Crystal & Symmetry & System & experiment & Method & Volume [Å³ per atom] \\
\hline
antiperovskite BiSr3N & - & - & - & PBE & 28.9 \\
CuCs2P & Cmcm & - & - & PBE & 34.1 \\
Rb2ClF & P4/mmm & - & - & PBE & 31.8 \\
ZnK4As2 & R-3m & P = 1.5 GPa & ZnK4As2 (R-3m) at ambient pressure: volume 36.67 Å³/atom (293 K, diffraction) & LDA & 31.4 \\
antifluorite magnesium stannide & Fm-3m & - & volume 25.73 Å³/atom (diffraction) & PET-OMAD-S (machine-learned potential) & 25.5 \\
Sr2LiNaF6 & Fm-3m & - & - & PBE & 12.9 \\
Sr4SO3 & Pm-3m & - & - & PBEsol & 19.8 \\
V3IrBe4 & Im-3m & - & - & r2SCAN & 10.9 \\
NbKO2 & P63/mmc & - & - & rev-vdW-DF2 & 12.6 \\
MoRuN & P4/nmm & - & - & PBEsol & 11.2 \\
Mo3Nb2 & R-3m & - & - & optB88-vdW & 16.7 \\
Bi3Ca & Pm-3m & - & - & r2SCAN & 30.7 \\
Al5Mg3 & Amm2 & - & - & PBEsol & 18.2 \\
KH3PO4F & P3 & - & KH3PO4F (P21/c): volume 11.91 Å³/atom (250 K, diffraction) & r2SCAN+rVV10 & 10.9 \\
V3CAs & Pnma & - & V3CAs (Cmcm): volume 12.21 Å³/atom (diffraction) & r2SCAN & 12.1 \\
ZnRbBr3 & Pm-3m & - & - & r2SCAN & 28.9 \\
PtMgBr4 & P-42c & - & - & HSE06 & 30.7 \\
cubic antiperovskite K3OI & - & P = 4 GPa & K3OI (Pm-3m) at ambient pressure: volume 29.49 Å³/atom (diffraction) & r2SCAN & 26.0 \\
Pb3Te2Se & P-3m1 & - & - & r2SCAN+rVV10 & 32.3 \\
zincblende aluminum arsenide & - & - & volume 22.67 Å³/atom (diffraction) & LDA & 22.3 \\
RhLaGe & Pnma & - & - & LDA & 19.2 \\
CaSiH & Cmcm & - & - & r2SCAN+rVV10 & 16.6 \\
L10 NiCu & P4/mmm & - & - & AM05 & 10.8 \\
perovskite KZnF3 & Pm-3m & - & volume 13.29 Å³/atom (diffraction) & r2SCAN & 13.3 \\